Q: What does optB88-vdW give for cesium indium bismuth iodide (Cs2InBiI6) [R3, No. 146] ([1-100], [0001] shear strain component = +2.25%) (remark: doubtful: the cells may differ in a second way, such as a distortion that only some of them made, so their differences needn't come from the stated change)?
A: The effective mass of electrons is 0.11 m_e.

Task: estimate the MS0 result for CaLa2O4 [Fd-3m].
Answer: E<sub>form</sub> -3.37 eV/atom

Task: estimate the DFT (r2SCAN) result for monoclinic C<sub>5</sub>FeO<sub>5</sub> [C2/c, #15].
Answer: calculated band gap 3.81 eV

Q: What does rVV10 give for triclinic C<sub>8</sub>H<sub>8</sub>OS<sub>2</sub> [P-1, #2] (+1.5% biaxial strain in the (001) plane)?
A: The cell volume per atom is 10.5 A^3/atom.
In experiments on unstrained C8H8OS2 (P-1), the volume is 10.56 Å³/atom (123 K, diffraction).

Q: What does DFT (r2SCAN) give for tetragonal Rb<sub>2</sub>ZnGeSe<sub>4</sub> [I-42m, #121] (-3% biaxial strain in the (100) plane)?
A: The calculated band gap is 2.04 eV.

Task: estimate the DFT (r2SCAN) result for a neutral vacancy on the Ga sublattice in orthorhombic BaGa<sub>2</sub>Ge<sub>2</sub> [Cmcm, #63] (30-atom cell, from the pure elements).
Answer: formation enthalpy 1.74 eV

Q: What does MACE-MPA-0 (machine-learned potential) give for cubic CuCr<sub>5</sub>Se<sub>8</sub> [F-43m, #216] (-1.2% biaxial strain in the (001) plane)?
A: The E<sub>strained</sub> − E<sub>unstrained</sub> is 1.466 meV atom⁻¹ and the mean in-plane stress σ<sub>∥</sub> (positive = tensile) is -0.936 GPa.

Q: What does hybrid DFT (HSE06) give for a neutral Sb-on-Ga antisite (5-fold site) in Sr2Pt4Ga3Sb [P-4m2] (30-atom cell, from the pure elements) (remark: doubtful: it includes the strain energy of another functional's geometry)?
A: The formation enthalpy is 0.15 eV.